Calculated properties

formula & symmetry & case & theory & remark & result & experimental value \\
\hline
Mg2Pt2Sn & Immm & - & DFT-r2SCAN & metallic, and in good metals electrons carry most of the heat & Pugh's ductility index (B/G) 3.03; longitudinal sound velocity 3.96 km/s; shear wave velocity 1.90 km/s; Debye sound velocity v$_D$ 2.13 km/s; characteristic Debye temperature Θ 239 K; minimum lattice thermal conductivity 0.61 W/mK & - \\
melt-quenched amorphous Ge$_{33}$S$_{28}$Te$_{22}$Sb$_{17}$ & - & - & DFT-r2SCAN & a learned potential made the glass & ε(0) 24.451 & - \\
Mg$_2$Cu contact on Si(100) & - & - & r²SCAN with HSE06 band edges & this method failed its lab check & Schottky barrier Φ$_n$ 0.45 eV; Schottky barrier Φ$_p$ 0.67 eV & - \\
MgBaGe$_2$ & Pnma & - & DFT-r2SCAN & - & formation energy per atom -0.5 eV atom⁻¹ & - \\
Ca3C3Se & P-6m2 & - & DFT-r2SCAN & - & specific isochoric heat capacity c$_v$ at T = 298 K 0.588 J/(g K) & - \\
Ga$_3$Y$_2$ & Cmcm & - & DFT-HSE06 & - & formation energy per atom -0.8 eV atom⁻¹ & - \\
Be$_2$SbI & I$\bar{4}$2d & (211) slab & r²SCAN+rVV10 & may be polar & surface energy γ 0.6 J m-2 & - \\
InZn$_2$SbO$_6$ & R3 & - & DFT-r2SCAN & - & mean on-site interatomic force constant (IFC) for Zn 148 N/m; mean on-site interatomic force constant (IFC) for In 266 N/m; mean on-site interatomic force constant (IFC) for Sb 561 N/m; mean on-site interatomic force constant (IFC) for O 214 N/m & - \\
orthorhombic VInO$_4$ & - & Cl$_\text{O}$ defect, site 8f at 0 0.25 0.05 & r²SCAN with HSE06 band edges & further charges may be stable & number of unpaired electrons in the +1 charge state 0.00; number of unpaired electrons in the 0 charge state 1 & - \\
Ca$_6$Te$_5$Se & C2/m & negative charge carriers (e⁻) & r²SCAN+SOC & - & thermopower S with 1e+18 carriers/cm³ at room temperature -489 uV/K; thermopower S with 1e+19 carriers/cm³ at room temperature -294 uV/K; thermopower S with 1e+20 carriers/cm³ at room temperature -120 uV/K; thermopower S with 1e+21 carriers/cm³ at room temperature -27 uV/K & - \\
AlScCO & P6$_3$mc & - & DFT-r2SCAN & - & mean atomic volume 12 Å³ per atom & AlScCO (R-3m): volume = 11.55 Å³/atom (293 K, diffraction) \\
ordered AgGaTe$_{0.5}$Se$_{1.5}$ & C2 & - & r²SCAN+SOC & The undoped crystal's own electrons and holes change the coefficient by 10 μV/K or more up to 10¹⁸ per cm³ at 900 K, and the second set's often at heavier doping and lower temperature too. Those values hang on the gap, and on giving electrons and holes the same relaxation time. r2SCAN usually makes a gap too narrow. HSE06 gives these bands a gap of 1.29 eV & intrinsic Seebeck coefficient at 600 K -478 uV/K; intrinsic Seebeck coefficient at 900 K -341 uV/K & - \\
Sn$_4$CuAg$_4$Au & Pm & at 2 GPa & DFT-PBEsol & - & electronic DOS in a window of about ±0.2 eV centered on the Fermi energy 0.316 states/eV per atom & - \\
CuTmO$_2$ & R$\bar{3}$m & - & DD-r²SCANH & 4f levels left out & difference between the lowest direct and fundamental band gaps (E$_{dir}$ − E$_g$) in DD-r2SCANH 0.08 eV & - \\
ordered Al$_2$CSe$_{0.5}$S$_{0.5}$ & I$\bar{4}$ & N$_\text{C}$ defect, site 2a at 0 0 0, in the growth that favours it most & r²SCAN with HSE06 band edges & - & defect formation enthalpy with the Fermi energy at midgap -0.07 eV & - \\
CuV$_{24}$Ti$_{12}$C$_{30}$ & C2/m & no spin & DFT-r2SCAN & - & theoretical density 5.45 g/cm^3; E$_{coh}$ per atom 6.70 eV atom⁻¹; total density of states (TDOS) at E$_F$ 0.251 per eV per atom & - \\